First-principles data

Within DFT-PBEsol, Heusler InNi2Mg is found to have a volume of 14.2 Å³ per atom.
monoclinic CoCs3O3I [#4] was studied in r2SCAN+U+rVV10, where its volume equals 33.0 Å³ per atom.
LiHg [Fm-3m] was studied in DFT-r2SCAN, where its volume equals 20.6 Å³ per atom. Experiment gives LiHg (Pm-3m) a volume of 17.76 Å³/atom (diffraction).
Within DFT-r2SCAN, tetragonal PaTmO4 [#123] is found to have a volume of 12.5 Å³ per atom.
Within DFT-PBE, hexagonal LaCsTe2 [#194] is found to have a volume of 44.0 Å³ per atom.
Within DFT-r2SCAN, orthorhombic NbLiK2O4 [#38] is found to have a volume of 15.4 Å³ per atom.
Within DFT-HSE06, monoclinic NbSbO4 [#15] is found to have a volume of 13.7 Å³ per atom. Experiment gives NbSbO4 (Pna21) a volume of 13.47 Å³/atom (diffraction).
rhombohedral TiTl2TeO6 [#146] was studied in rev-vdW-DF2, where its volume equals 17.4 Å³ per atom.
tetragonal Ni2Li3Sb2 [#122] was studied in DFT-r2SCAN, where its volume equals 15.2 Å³ per atom.
Within vdW-DF3-opt2, 6R-PbI2 [#166] is found to have a volume of 42.2 Å³ per atom. Experiment gives it a volume of 41.84 Å³/atom (diffraction).
Within PET-OMAD-S (machine-learned potential), tetragonal Ru2TiSc [#123] is found to have a volume of 14.9 Å³ per atom.
Within DFT-r2SCAN, rhombohedral TaCuCl6 [#148] is found to have a volume of 22.7 Å³ per atom.